According to DFT (r2SCAN), magnesium tin nitride (I-42d, #122) has a calculated direct band gap of 1.50 eV and a calculated band gap with SOC of 1.50 eV. Measurements on MgSnN2 (alloy, Fm-3m) find a band gap of 2.3 eV.
At the r2SCAN+U level, Tl2MoF6 (P-3m1, #164) shows a mean atomic volume of 16.7 Å³/atom.
According to r2SCAN+rVV10, Pm-3m PdCu3 (100) on Fd-3m ZnGa2O4 (100) has a closest atomic contact across the interface of 1.88 Å.
According to DFT (r2SCAN), HfCoSi3 (Cmmm, #65) has a Vzz(Hf) of 7.22 ×10²¹ V/m², a (Vxx − Vyy)/Vzz at the Hf site of 0.40, an absolute value of eQV_zz/h at the hafnium nucleus of 588 MHz, a highest NQR transition frequency for Hf of 124 MHz, a Vzz(Co) of -1.46 ×10²¹ V/m² and a (Vxx − Vyy)/Vzz at the Co site of 0.42.